SevenNet-l3i5 (machine-learned potential) gives tetragonal Ru$_2$Co$_2$CuAl$_5$ [P4/mmm] an average volume per atom of 13 Å³ per atom. r2SCAN+rVV10 gives triclinic SbB$_2$CO$_6$ [P1] an average volume per atom of 12 Å³ per atom. r2SCAN+SOC gives Sr2Zn3CdGe2Si2 [C2] an average volume per atom of 20 Å³ per atom. r2SCAN+U predicts that Nd2Cu2O5 [P42/m] has an average volume per atom of 13 Å³ per atom. vdW-DF3-opt2 gives Rb2SnAs2Se6 [P-3] an average volume per atom of 30 Å³ per atom. r2SCAN+rVV10 gives rhombohedral Cs$_4$MgAl$_6$F$_{24}$ [R$\bar{3}$m] an average volume per atom of 14 Å³ per atom. r2SCAN predicts that Sr2Rh3Ir2B4 [Fmmm] has an average volume per atom of 14 Å³ per atom. r2SCAN+rVV10 predicts that orthorhombic Sr$_2$MnSbSe$_5$ [Cmc2$_1$] has an average volume per atom of 27 Å³ per atom. In experiments on C3H7N4Cl (C2/c), the volume is 9.80 Å³/atom (233 K, diffraction). r2SCAN+rVV10 gives monoclinic C$_3$H$_7$N$_4$Cl [C2/c] an average volume per atom of 9 Å³ per atom. r2SCAN predicts that tetragonal La$_2$Pd$_4$Sn$_3$Si [P$\bar{4}$m2] has an average volume per atom of 22 Å³ per atom. r2SCAN predicts that tetragonal YPtAu$_2$ [I4/mmm] has an average volume per atom of 19 Å³ per atom. r2SCAN+U predicts that monoclinic CuNiCoF$_6$ [C2/c] has an average volume per atom of 11 Å³ per atom.